DFT results

Task: estimate the vdW-DF3-opt2 result for In3GaAlN5 [R3m].
Answer: mean atomic volume 13.8 Å³ per atom

Q: What does r2SCAN meta-GGA give for V<sub>5</sub>CrFe<sub>4</sub> [P4/mmm, tetragonal]?
A: The G-modulus is 98.7 GPa, the Young's modulus of elasticity is 227 GPa, the Poisson's ratio is 0.15, the volumetric mass density is 6.88 g/cc, the bulk modulus is 109 GPa and the universal anisotropy factor A<sub>U</sub> is 0.02.

In the lab, MgAl2S4 (Pnma) shows a band gap of 4.14 eV (single crystal, 300 K, optical energy gap).
Task: estimate the r2SCAN meta-GGA result for spinel magnesium thioaluminate.
Answer: calculated minimum direct energy gap 3.02 eV

Q: What does r2SCAN+rVV10 give for C9H10N4O [P-1]?
A: The 44 component of the elastic stiffness tensor in Voigt notation is 4.8 GPa, the 55 component of the elastic stiffness tensor in Voigt notation is 10.3 GPa, the 66 component of the elastic stiffness tensor in Voigt notation is 8.1 GPa, the 14 component of the elastic stiffness tensor in Voigt notation is 5.4 GPa, the 15 component of the elastic stiffness tensor in Voigt notation is -10.1 GPa and the 16 component of the elastic stiffness tensor in Voigt notation is -8.6 GPa.

Experimentally, InN (P63mc) has a C12 of 104 GPa (wurtzite, 300 K). Experimentally, InN (P63mc) has a C11 of 225 GPa (film, grazing-incidence inelastic x-ray scattering), a C13 of 108 GPa (film, grazing-incidence inelastic x-ray scattering) and a C44 of 55 GPa (film, grazing-incidence inelastic x-ray scattering).
Q: What does r2SCAN meta-GGA give for wurtzite indium(III) nitride [P6<sub>3</sub>mc, hexagonal]?
A: The isotropic shear modulus is 56.9 GPa, the ν<sub>iso</sub> is 0.319, the elastic stiffness coefficient c<sub>11</sub> is 222 GPa, the elastic stiffness coefficient c<sub>12</sub> is 108 GPa, the elastic stiffness coefficient c<sub>13</sub> is 90.2 GPa and the elastic stiffness coefficient c<sub>44</sub> is 50.9 GPa.

Q: What does r2SCAN meta-GGA give for MgIn<sub>2</sub>GeO<sub>6</sub> [R3, rhombohedral] (remark: signs depend on the cell's orientation)?
A: The r<sub>13</sub> is -2.30 pm/V, the r<sub>33</sub> is -1.38 pm/V, the r<sub>11</sub> is -0.50 pm/V, the r<sub>22</sub> is -0.38 pm/V, the r<sub>51</sub> is -0.27 pm/V and the r<sub>41</sub> is 0.07 pm/V.

Q: What does PBEsol+DMFT give for NbPtAl [P-62m]?
A: The largest screened d-shell local moment in the paramagnetic phase is 0.166 Bohr magnetons, the maximum instantaneous local moment of a d shell is 1.755 Bohr magnetons and the mass enhancement m*/m is 1.106.

Task: estimate the DFT (PBEsol) result for RuRh<sub>2</sub>Pd [R-3m, rhombohedral].
Answer: D(E) averaged from about 0.2 eV below to about 0.2 eV above E<sub>F</sub> 1.017 states/eV per atom and mean Fermi speed 5.049 10⁵ m/s